Simulation summary

amorphous C64B36 at 2.359 g/cm³
functional: r2SCAN+rVV10
remark: a learned potential made the glass
Young's modulus (Y): 295 GPa
CN_avg: 3.58
mean bond distance: 1.564 Å
formation energy: 0.437 eV per atom
calculated pressure: -0.78 GPa

PaRuP (P-6m2)
functional: r²SCAN
unscreened Drude ħω_p: 2.99 eV
minimum principal-axis bare plasma energy ħω_p,min: 2.33 eV
lowest plasmon energy: 17.22 eV
fraction of incident sunlight absorbed by an opaque specimen: 44 %
daylight transmittance of a 10 nm film: 18 %
spectral width of the indefinite-permittivity range: 0.37 eV

SrAl2O4 (strontium monoaluminate) (P21, No. 4)
functional: r2SCAN, with faces that a learned potential relaxed and DFT didn't
formation energy of a 5 nm nanoparticle from MLIP-relaxed slabs (no DFT relaxation): -3.152 eV per atom

minrecordite (CaZn(CO3)2), point defect F_O, Δμ at the growth limit of lowest defect ΔH_f
functional: r2SCAN with HSE06 band edges
E_form (E_F at midgap): 2.12 eV

Ti-Ni-Rh-Ga compound TiNiRhGa (I-4m2, No. 119)
functional: r²SCAN
Fermi-level DOS projected onto Ti 3d orbitals (per eV per Ti atom): 0.29
Fermi-level DOS projected onto Ni 3d orbitals (per eV per Ni atom): 0.23
Fermi-level DOS projected onto Rh 4d orbitals (per eV per Rh atom): 0.13
Fermi-level DOS projected onto Ga 4s orbitals (per eV per Ga atom): 0.003
Fermi-level DOS projected onto Ga 4p orbitals (per eV per Ga atom): 0.13

bismuth titanium niobium oxide BiTiNbO6 (P-31c, No. 163)
functional: r²SCAN
Bader volume averaged over Bi sites: 17.7 Å³
Bader volume averaged over Ti sites: 6.8 Å³
Bader volume averaged over Nb sites: 8.9 Å³
Bader volume averaged over O sites: 13.8 Å³

Fm-3m Al(100) on an I-42m Cu2CdSnTe4(001) substrate
functional: r2SCAN+rVV10
closest atomic contact across the interface: 2.52 Å
potential step due to the interface dipole: -0.16 eV

Zr-Fe-Co compound Zr2FeCo (P4/mmm, No. 123)
functional: r2SCAN + spin-orbit coupling
cobalt orbital moment m_orb for S ∥ c: 0.050 μ_B
orbital magnetic moment of cobalt with spins along the a axis: 0.049 μ_B

Ca-Au-In compound Ca2AuIn3 (Pmm2, No. 25)
functional: r²SCAN
Im ε_inter at ħω = 0.5 eV: 22
Im ε_inter at ħω = 0.75 eV: 23
Im ε_inter at ħω = 1 eV: 23
Im ε_inter at ħω = 1.25 eV: 13
Im ε_inter at ħω = 1.5 eV: 22
Im ε_inter at ħω = 2 eV: 20

Rb3KTl4Cl8 (R-3m)
functional: r2SCAN+rVV10
zz component of the Rb electric-field-gradient tensor in its principal axis system: 0.58 ×10²¹ V/m²
EFG asymmetry parameter η at the Rb site: 0.16
abs(C_Q) for Rb: 1.88 MHz
highest ν_NQR(Rb): 0.943 MHz
zz component of the K electric-field-gradient tensor in its principal axis system: -0.22 ×10²¹ V/m²
EFG asymmetry parameter η at the K site: 0.00

Ni-Rh-Zn-Al compound NiRh4ZnAl2 (P4/mmm, No. 123)
functional: r2SCAN + spin-orbit coupling
total spin magnetisation (μ₀M_spin): 0.26 T

CoF2 (cobaltous fluoride) (P42/mnm, No. 136)
functional: GGA-PBEsol
maximum local spin moment: 2.682 μ_B
expt.: ordered moment 2.57 μB (for Co, at a low temperature)

CuHgZnGaTe4 (I-4, No. 82), temperature: 300
functional: r²SCAN
LTC in the direction of easiest heat flow at room temperature from the phonon Boltzmann equation at the r2SCAN level: 2.90 W/(m·K)
isotopically pure average lattice thermal conductivity at room temperature (r2SCAN, BTE): 2.74 W/(m·K)
four-phonon contribution to the total scattering rate of heat-carrying phonons at room temperature (BTE, r2SCAN): 16.9 %
r2SCAN BTE mean free path Λ_50 at 50% thermal conductivity accumulation at room temperature: 94.1 nm
lattice thermal conductivity along the a axis at room temperature from the Boltzmann transport equation with r2SCAN: 2.90 W/(m·K)
r2SCAN lattice thermal conductivity κ_L in the b direction at room temperature from the phonon Boltzmann equation: 2.90 W/(m·K)

Sc6Sb3AsSe2(010) surface (C2/m, No. 12), 17.7 Å thin film
functional: HSE
remark: doubtful: it includes the strain energy of another functional's geometry
γ_surf: 0.93 J m⁻²

a-Se0.64Sb0.25Ge0.11
functional: r2SCAN+rVV10
remark: a learned potential made the glass; this method failed its lab check; its conductivities tend to be low
thermal conductivity at 100 K from Allen-Feldman theory: 0.138 W/(m·K)
thermal conductivity at 150 K from Allen-Feldman theory: 0.146 W/(m·K)
thermal conductivity at 200 K from Allen-Feldman theory: 0.149 W/(m·K)
thermal conductivity at 250 K from Allen-Feldman theory: 0.151 W/(m·K)
thermal conductivity at 400 K from Allen-Feldman theory: 0.153 W/(m·K)
thermal conductivity at 500 K from Allen-Feldman theory: 0.153 W/(m·K)

La2Rh6B (Fm-3m)
functional: r²SCAN
Re ε_r at 633 nm wavelength: -0.47
ε″(633 nm): 15

CoIn8 (P31m), Mg substituting for In (next to 9 In), 1 in 24
functional: DFT-LDA
N(E) within ~0.4 eV of E_F: 0.554 states/eV per atom

Rb2PtCl6 (rubidium chloroplatinate) (Fm-3m, No. 225), point defect O_Cl, Δμ at the growth limit of lowest defect ΔH_f
functional: r2SCAN+rVV10 with HSE06 band edges
charge-state 0 formation energy (E_F at the VB maximum): 1.65 eV
charge-state -1 formation energy (E_F at the VB maximum): 4.72 eV

Dy-Fe-Al compound Dy2Fe14Al3 (R-3m, No. 166)
functional: r²SCAN
g(E_F): 0.85 per eV per atom

Sr2HgO2Cl2 (C2/m, No. 12), under biaxial strain of +1% in the (001) plane
functional: r²SCAN
remark: doubtful: two programs disagree under PBEsol
unit-cell parameter a: 12.03 Å
min. Hg–1NN distance: 1.991 Å
longest Hg–neighbour distance in the first coordination sphere: 1.991 Å

MgIn2Po4 (I-42m, No. 121)
functional: r2SCAN+rVV10
minimum magnesium–polonium bond distance d_min: 2.89 Å
minimum indium–polonium bond distance d_min: 2.91 Å

thallium tin magnesium telluride Tl2SnMg2Te4 (C2/m, No. 12)
functional: PET-OMAD-S (machine-learned potential)
heat of formation: -0.49 eV per atom

lead indium gallium sulfide Pb2InGaS5 (Cmc21, No. 36)
functional: r²SCAN
6s-projected electron count per Pb site in the occupied bands: 1.9
centre of gravity of the occupied Pb 6s states with respect to the top of the valence band: -6.93 eV
6p-projected electron count per Pb site in the occupied bands: 1.5
5s-projected electron count per In site in the occupied bands: 0.9
centre of gravity of the occupied In 5s states with respect to the top of the valence band: -6.05 eV
5p-projected electron count per In site in the occupied bands: 1.5

θ-aluminum(III) oxide, H diffusing interstitially, +1 charge state
functional: RPA+ on HSE06's orbitals
remark: this method missed its lab check
migration energy E_m parallel to [0 1 0]: 0.38 eV